{"formula": "Zn2CuSr2P3", "sg": "No. 194", "xc": "DFT (r2SCAN)", "field gradient Vzz (Sr) [×10²¹ V/m²]": -2.18, "field gradient's asymmetry (Sr)": 0.00, "quadrupole coupling size (Sr) [MHz]": 16.1, "highest NQR line (Sr) [MHz]": 2.68, "field gradient Vzz (Cu) [×10²¹ V/m²]": 12.4, "field gradient's asymmetry (Cu)": 0.00}
{"formula": "ZrBi2PbO6", "sg": "No. 146", "case": "in the CaBi2ZrO6 lattice", "xc": "hybrid DFT (HSE06)", "calculated band gap [eV]": 3.24}
{"formula": "zinc-blende ZnTe(110)/tetragonal CuGaTe2(110) junction", "xc": "r2SCAN+rVV10 with HSE06 band edges", "valence offset (film less substrate) [eV]": -0.41}
{"formula": "MnCuSr3O6", "sg": "No. 15", "case": "double counting: following, kelvin: 600", "xc": "PBEsol+DMFT at 600 K, paramagnetic", "paramagnet's gap by DMFT [eV]": 2.2, "paramagnet's largest lasting local moment along one axis by DMFT [μB]": 2.98, "largest instantaneous local moment along one axis by DMFT [μB]": 3.18}
{"formula": "Ti4BN2", "sg": "No. 63", "xc": "DFT (r2SCAN)", "formation energy [eV per atom]": -1.44}
{"formula": "MgB7 (magnesium heptaboride)", "sg": "No. 74", "case": "(010) surface plane, top layer B, then B and 3 B, from the bulk band edges", "xc": "DFT (r2SCAN)", "surface ionization energy [eV]": 4.80}
{"formula": "Ga2Rh2ScLa", "sg": "No. 164", "case": "(0001) surface plane, top layer Ga, then Rh", "xc": "DFT (r2SCAN)", "work function [eV]": 4.82}
{"formula": "PaOS", "sg": "No. 129", "xc": "hybrid DFT (HSE06)", "calculated band gap [eV]": 0.96}
{"formula": "NbSe2Br2", "sg": "P-1", "case": "holes", "xc": "r2SCAN + spin-orbit coupling", "remark": "The undoped crystal's own electrons and holes change the coefficient by 10 μV/K or more up to 10¹⁸ per cm³ at 900 K, and the second set's often at heavier doping and lower temperature too. Those values hang on the gap, and on giving electrons and holes the same relaxation time. r2SCAN usually makes a gap too narrow. HSE06 gives these bands a gap of 1.84 eV", "Seebeck coefficient at 900 K (doping 1e+18 per cm³) [μV/K]": 430, "Seebeck coefficient at 900 K (doping 1e+19 per cm³) [μV/K]": 537, "Seebeck coefficient at 900 K (doping 1e+20 per cm³) [μV/K]": 343, "Seebeck coefficient at 900 K (doping 1e+21 per cm³) [μV/K]": 141}
{"formula": "MgZn3S4", "sg": "I-42m", "case": "N on S's site, in the growth that favours it most", "xc": "r2SCAN with HSE06 band edges", "remark": "further charges may be stable", "formation energy with Fermi level at valence band top (charge +2) [eV]": 2.81, "formation energy with Fermi level at valence band top (charge +1) [eV]": 2.99, "formation energy with Fermi level at valence band top (charge 0) [eV]": 2.68, "formation energy with Fermi level at valence band top (charge -1) [eV]": 3.45}
{"formula": "HgSrAs2O7", "sg": "No. 2", "xc": "DFT (r2SCAN)", "energy above hull [meV/atom]": 0.0, "cohesive energy [eV/atom]": 4.20, "density [g/cm³]": 5.89, "formation energy with spin-orbit coupling [eV/atom]": -1.656}
{"formula": "YTiRuO6", "sg": "P-31c", "xc": "hybrid DFT (HSE06)", "calculated least direct gap [eV]": 2.62}
{"formula": "In3Au3Ba", "sg": "No. 59", "case": "Au–In antisite pair, charge: 0", "xc": "DFT (r2SCAN)", "energy to exchange two nearby atoms [eV]": 0.56}
{"formula": "Ca3Mn2O7", "sg": "Cmc21", "xc": "DFT (r2SCAN)", "volume [Å³ per atom]": 11.0, "lab value": "volume 11.10 Å³/atom (298 K, diffraction)"}
{"formula": "Cu2AgLaF8", "sg": "No. 82", "xc": "r2SCAN+U", "volume [Å³ per atom]": 13.9}
{"formula": "Au2Pt4La3", "sg": "No. 12", "xc": "DFT (r2SCAN)", "plasma frequency [eV]": 3.20, "rms Fermi velocity [×10⁵ m/s]": 4.43, "resistivity times mean free path [×10⁻¹⁶ Ω m²]": 22.9, "lowest plasma frequency [eV]": 2.50, "highest plasma frequency [eV]": 3.52, "resistivity times mean free path along best axis [×10⁻¹⁶ Ω m²]": 19.0}